Calculated properties

r2SCAN gives YVO4 (P2/c) an average volume per atom of 11.7 Å3/atom. Experiment gives YVO4 (I41/amd) a volume of 13.28 Å³/atom (diffraction).
r2SCAN predicts that Ti2PdAg (Fm-3m) has an average volume per atom of 16.6 Å3/atom.
r2SCAN predicts that MgNi2In2 (P-3m1) has an average volume per atom of 17.1 Å3/atom.
r2SCAN predicts that ZrTa2C2 (P-3m1) has an average volume per atom of 13.6 Å3/atom.
PET-OMAD-S (machine-learned potential) predicts that V2Rh3 (Immm) (at 12 GPa) has an average volume per atom of 12.7 Å3/atom.
r2SCAN+rVV10+SOC gives CaPdCu (Imma) an average volume per atom of 17.4 Å3/atom.
r2SCAN+U predicts that Tl2CdFeF6 (Immm) has an average volume per atom of 15.8 Å3/atom.
PET-MAD-S 1.6 (machine-learned potential) gives In3NAs2 (P3m1) (+2% (10-10) biaxial strain) an average volume per atom of 24.3 Å3/atom.
r2SCAN+rVV10 gives C10H10N4O6Zn (P21/c) an average volume per atom of 9.0 Å3/atom.
rVV10 predicts that beta-Nb3Br8 has an average volume per atom of 26.4 Å3/atom. As measured, it has a volume of 25.64 Å³/atom (diffraction).
PBEsol predicts that TaNb2WGa2 (P4mm) (2 + 2 superlattice) has an average volume per atom of 16.4 Å3/atom.
PET-OMat-S (machine-learned potential) predicts that Cu2HgSnS4 (I-42m) (uniaxial strain ε = -1% along [110]) has an average volume per atom of 21.8 Å3/atom.
r2SCAN gives TaVIr10 (Imm2) an average volume per atom of 14.4 Å3/atom.
CHGNet 0.3.0 (machine-learned potential) predicts that Mn5B2 (C2/c) (+1% uniaxial strain along [010]) has an average volume per atom of 9.3 Å3/atom.
r2SCAN+rVV10 predicts that InBi2 (P2_1/m) has an average volume per atom of 31.9 Å3/atom.
r2SCAN gives ThCd2Pb (P4/mmm) an average volume per atom of 26.7 Å3/atom.
r2SCAN predicts that AgPd2F6 (P42/mnm) has an average volume per atom of 14.2 Å3/atom.
r2SCAN predicts that Mg2Zr2Rh3 (R-3m) has an average volume per atom of 18.3 Å3/atom.
r2SCAN predicts that LaV2Ir2 (I4/mmm) has an average volume per atom of 18.9 Å3/atom.
r2SCAN gives ScZr2Zn5 (I4/mmm) an average volume per atom of 17.0 Å3/atom.
r2SCAN gives MoWB (P4/mbm) an average volume per atom of 12.2 Å3/atom.
r2SCAN gives PdIrVO6 (P-31c) an average volume per atom of 10.2 Å3/atom.
r2SCAN predicts that ScNiGa2 (Cmcm) has an average volume per atom of 15.3 Å3/atom. As measured, it has a volume of 15.59 Å³/atom (diffraction).
r2SCAN gives La4NiIr3 (Pm) an average volume per atom of 29.5 Å3/atom.
r2SCAN gives BaMg2IrZn (P4/mmm) an average volume per atom of 25.5 Å3/atom.
HSE06 predicts that TiV5W2 (I4/mmm) has an average volume per atom of 14.1 Å3/atom.
r2SCAN predicts that Y2MgPdO6 (P2_1/c) has an average volume per atom of 11.4 Å3/atom.
r2SCAN+SOC predicts that BaPdCuGa (R3m) has an average volume per atom of 23.3 Å3/atom.
r2SCAN+rVV10 predicts that a randomly substituted solid solution of Ge0.75Ag0.25S (Pnma) (remark: The cell didn't keep the structure that is given, since its atoms moved up to 1.5 Å from their sites and it was strained by 4%, so its values are those of a distorted form) has an average volume per atom of 21.7 Å3/atom.
PBEsol predicts that Ga4AlP3NSb (Cm) has an average volume per atom of 19.4 Å3/atom.
GAM predicts that SnGe (R-3m) (+1% biaxial strain in the (0001) plane) has an average volume per atom of 32.9 Å3/atom.
r2SCAN predicts that NbMoRu2Co2 (Cm) (-0.5% (001) biaxial strain) has an average volume per atom of 13.3 Å3/atom.